RhRu₃ in Pmm2 was studied in DFT-r2SCAN, where its energy of formation equals 0.01 eV per atom.
Within DFT-r2SCAN, Sc4Co3In16 in P4/mmm is found to have an energy of formation of -0.23 eV per atom.
GaTi₄Ge in P-6m2 was studied in DFT-r2SCAN, where its energy of formation equals -0.54 eV per atom.
Experiment gives ZnP2 (P43212) a formation enthalpy of -101.7 kJ/mol (tetragonal, 298 K). alpha-zinc diphosphide in P4₃2₁2 was studied in DFT-r2SCAN, where its energy of formation equals -0.33 eV per atom.
Mg₂Ba₁₃ in P-1 was studied in DFT-r2SCAN, where its energy of formation equals 0.00 eV per atom.
Within DFT-HSE06, Mg3La3NiPd2 in P-62m (remark: doubtful: it includes the strain energy of another functional's geometry) is found to have an energy of formation of -0.59 eV per atom.
MnGe₂ in I4/mcm was studied in DFT-r2SCAN, where its energy of formation equals 0.07 eV per atom.
Within DFT-r2SCAN, GaPd₂Ba₂ in Fdd2 is found to have an energy of formation of -0.64 eV per atom.
Cs₂Cu₂P₆O₁₈·8H₂O in P-1 was studied in DFT-r2SCAN, where its energy of formation equals -1.65 eV per atom.
AlNi₆Ta in P4/mmm was studied in BEEF-vdW, where its energy of formation equals -0.42 eV per atom.
Within DFT-r2SCAN, Co₂TaTi in P4/mmm is found to have an energy of formation of -0.30 eV per atom.
Within DFT-r2SCAN, Ga₉Rb₂Cs in I-4m2 is found to have an energy of formation of -0.22 eV per atom.
Cu₃LaP₂ in P-3m1 was studied in DFT-r2SCAN, where its energy of formation equals -0.67 eV per atom.
SrRuPF in P4/nmm was studied in DFT-r2SCAN, where its energy of formation equals -2.27 eV per atom.
double perovskite Ti₂FeCaO₆ was studied in r2SCAN+U, where its energy of formation equals -3.01 eV per atom.
Fe3Ge in Fm-3m was studied in DFT-r2SCAN, where its energy of formation equals -0.01 eV per atom.
Within rVV10, ScYS₃ in C2/m is found to have an energy of formation of -2.09 eV per atom.
Within DFT-r2SCAN, La2Pt4AgSn3 in P-4m2 is found to have an energy of formation of -0.86 eV per atom.
SnY₆Sb₅ in C2/m was studied in r2SCAN+rVV10, where its energy of formation equals -1.27 eV per atom.
CuPt₆La₂B in R-3m was studied in DFT-r2SCAN, where its energy of formation equals -0.89 eV per atom.
Ba3Au8Ga3 in C2/m was studied in DFT-r2SCAN, where its energy of formation equals -0.59 eV per atom.
Within DFT-r2SCAN, PrHf2F11 in Ibam is found to have an energy of formation of -4.21 eV per atom.
In₂IrSr in Cmcm was studied in DFT-r2SCAN, where its energy of formation equals -0.53 eV per atom.
Measurements on Cr7C3 (Pnma) find a formation enthalpy of -149.2 kJ/mol (298 K, adiabatic oxygen combustion calorimetry). Within MS2, orthorhombic heptachromium tricarbide is found to have an energy of formation of 0.08 eV per atom.
Within DFT (LDA), Bi₂SO₆ in Ccce (remark: doubtful: it includes the strain energy of another functional's geometry) is found to have an energy of formation of -1.72 eV per atom.
Within DFT-r2SCAN, defect chalcopyrite mercury gallium telluride in I-4 is found to have an energy of formation of -0.37 eV per atom.
MoBaF₆ in R-3m was studied in DFT-r2SCAN, where its energy of formation equals -3.31 eV per atom.
LaNCl₃ in P-1 was studied in r2SCAN+rVV10, where its energy of formation equals -2.20 eV per atom.
orthorhombic cesium calcium iodide in Pnma was studied in DFT-r2SCAN, where its energy of formation equals -1.86 eV per atom.
When Ta2O5 (phase not stated) is measured, the formation enthalpy is -2027 kJ/mol. lambda-tantalum pentoxide in Pbam was studied in r2SCANh, where its energy of formation equals -3.08 eV per atom.
Within DFT-r2SCAN, CsMgMnBi2 in P42/mmc is found to have an energy of formation of -0.38 eV per atom.
Within DFT-r2SCAN, Zn₂PAs₃ in Cmc2₁ is found to have an energy of formation of -0.15 eV per atom.